Task: estimate the PBEsol result for the Ta-Co-Ni compound Ta2CoNi3 [R-3m].
Answer: lowest optical phonon at the zone centre (negative if imaginary) 28.01 cm⁻¹

Q: What does r2SCAN+U give for the zinc cobalt fluoride ZnCoF4 [P21/c] (300 K)?
A: The frequency below which heat is carried (50%) is 83 cm-1 and the frequency below which heat is carried (90%) is 201 cm-1.

Task: estimate the r2SCAN+rVV10 with HSE06 band edges result for In on Ag's site in AgInTeS [Cc] (in the growth that favours it most) (remark: further charges may be stable).
Answer: formation energy with Fermi level at valence band top (charge +2) -0.50 eV and formation energy with Fermi level at valence band top (charge 0) 1.37 eV

Task: estimate the r2SCAN+U result for NiPO4 (nickel(III) phosphate) [Pnma] (600 K).
Answer: lattice thermal conductivity within one 100 nm grain (a) 2.7 W/(m K), lattice thermal conductivity within one 100 nm grain (b) 3.0 W/(m K) and lattice thermal conductivity within one 100 nm grain (c) 2.9 W/(m K)

Task: estimate the r²SCAN result for Zn4GeSb3 [Pm-3m] (remark: doubtful).
Answer: density of states within about 0.2 eV of the Fermi level 0.423 states/eV per atom

Task: estimate the r²SCAN result for the cesium rubidium indium fluoride Cs2RbInF6 [Fm-3m].
Answer: field gradient Vzz (Cs) 0.00 ×10²¹ V/m², field gradient Vzz (Rb) 0.00 ×10²¹ V/m², field gradient Vzz (In) 0.00 ×10²¹ V/m², field gradient Vzz (F) 6.08 ×10²¹ V/m² and field gradient's asymmetry (F) 0.00

Task: estimate the BEEF-vdW result for 1T-niobium diselenide (at a pressure of 2 GPa).
Answer: volume 22 Å³ per atom
When NbSe2 (P-6m2) at ambient pressure is measured, the volume is 22.24 Å³/atom (diffraction).

Task: estimate the rVV10 result for PbBiO2Cl [Cmcm].
Answer: calculated band gap 1.9 eV
Measurements on it find an optical gap of 2.45 eV (at an unstated temperature, by diffuse reflectance, on a powder).

Task: estimate the r2SCAN+rVV10 result for Li2H4TeO6 [C2/c].
Answer: mean electron mass 0.56 electron masses

Task: estimate the r2SCAN+rVV10 result for C8H12Cl2CuN6 [P21/c].
Answer: energy of formation -0.1 eV per atom

Q: What does r²SCAN give for 237Np Mössbauer spectroscopy of cesium neptunium bromide Cs2NpBr6 [Fm-3m]?
A: The isomer shift against NpAl2 (Np) is -3 mm/s.

Q: What does r2SCAN+rVV10 with HSE06 band edges give for a missing S atom in ordered CuGaTe1.5S0.5 [C2] (under the most favorable growth conditions for the defect) (remark: further charges may be stable)?
A: The formation energy with Fermi level at valence band top (charge -2) is 3.45 eV.

Q: What does r²SCAN give for the La-Fe-Ni compound La2Fe3Ni [R-3m]?
A: The resistivity times mean free path along worst axis is 35.6 ×10⁻¹⁶ Ω m².

Q: What does r²SCAN give for the Cr-Mn-Fe compound CrMnFe [I4mm]?
A: The resistivity times mean free path along worst axis is 33.4 ×10⁻¹⁶ Ω m² and the spin polarisation of current is 25 %.

Task: estimate the r²SCAN result for the Nb-Ir-Pd compound Nb2IrPd2 [Immm].
Answer: energy of formation -0.5 eV per atom

Task: estimate the r²SCAN result for the La-Pt-Au compound La4PtAu [P21/m].
Answer: nearest neighbours (La–Pt) 2.93 Å and nearest neighbours (La–Au) 3.04 Å

Task: estimate the r²SCAN result for the titanium niobium tungsten nitride TiNb2WN4 [P3m1].
Answer: density of states within about 0.2 eV of the Fermi level 0.274 states/eV per atom

Q: What does HSE06 give for TiTe3O8 [Ia-3]?
A: The electronic permittivity is 4.73, the refractive index is 2.18, the birefringence is 0.000, the reflectance below the gap is 0.137 and the electronic polarisability is 22.4 Å³ per formula unit.
In experiments on it, the refractive index is 2.34 (winstanleyite, at 589 nm).

Q: What does r²SCAN give for ordered CuSe0.5S1.5 [Pm]?
A: The elastic constant (C44) is 35.1 GPa, the elastic constant (C55) is 54.1 GPa, the elastic constant (C66) is 20.9 GPa, the elastic constant (C15) is 5.2 GPa, the elastic constant (C25) is 1.8 GPa and the elastic constant (C35) is 1.7 GPa.

Task: estimate the r2SCAN+rVV10 result for the potassium lanthanum promethium telluride K2LaPmTe4 [P2/m] (remark: 4f levels left out).
Answer: energy above hull 1 meV/atom, density 4.84 g/cm³ and formation energy with spin-orbit coupling -1.695 eV/atom

Q: What does r²SCAN give for PtGa5 [I4/mcm]?
A: The elastic constant (C11) is 171 GPa, the elastic constant (C12) is 37.1 GPa, the elastic constant (C13) is 61.0 GPa, the elastic constant (C33) is 252 GPa, the elastic constant (C44) is 41.6 GPa and the elastic constant (C66) is 52.1 GPa.

Task: estimate the r²SCAN result for rock-salt niobium carbide (300 K).
Answer: median free path (heat carriers) 260 nm, median speed (heat carriers) 3.2 km/s and median lifetime (heat carriers) 79 ps

Task: estimate the r²SCAN result for RbTl3Si2Se6 [P1].
Answer: mean electronic relative permittivity 5.898 and long-wavelength refractive index (mean over directions) 2.429

Q: What does r²SCAN give for the Cu-Y-In compound CuYIn [P63/mmc]?
A: The lowest optical phonon at the zone centre (negative if imaginary) is 28.92 cm⁻¹.

Q: What does PBEsol+DMFT give for the indium titanium tin oxide In3TiSn2O6 [C2/m]?
A: The largest lasting moment of a d shell in the paramagnet is 0.302 μB, the largest instantaneous moment of a d shell is 1.390 μB and the mass enhancement of the quasiparticles is 1.516.

Task: estimate the r²SCAN result for the Li-Ir-Ga compound Li6Ir2Ga [R-3m].
Answer: unscreened plasma energy of free electrons 5.57 eV, least unscreened plasma energy over polarisations 3.10 eV, lowest plasmon 11.51 eV, plasmonic quality −ε1/ε2 at 633 nm 0.33, sunlight absorbed by an opaque piece 40 % and daylight through a 10 nm film 28 %

Q: What does r²SCAN give for the (101) facet of calcium nickel carbide CaNiC [P42/mmc]?
A: The surface energy is 1.4 J/m².

Task: estimate the MS1 result for Se substituting for O (3-fold site) in RbH3O2 [Cc] (1 in 12) (remark: doubtful: it includes the strain energy of another functional's geometry).
Answer: substitution energy 2.1 eV

Q: What does r²SCAN give for the (001) facet of La-Pd compound LaPd [Cmcm] (top layer LaPd, then LaPd)?
A: The surface energy is 1.0 J/m².

Task: estimate the mTASK result for the cesium mercury selenide Cs2HgSe [Fm-3m] (remark: doubtful).
Answer: hole mass (harmonic mean over directions) 1.658 m_e

Q: What does r2SCAN+rVV10 and r2SCAN give for ZnIn2Te3S [P1]?
A: The hole Frohlich coupling is 0.655, the hole polaron binding is 16 meV and the mean longitudinal polar phonon is 24 meV.

Task: estimate the HSE06 result for the magnesium manganese bromide MgMn3Br8 [R-3m].
Answer: sizes of the largest moments within atomic spheres (Mn) 4.57 μB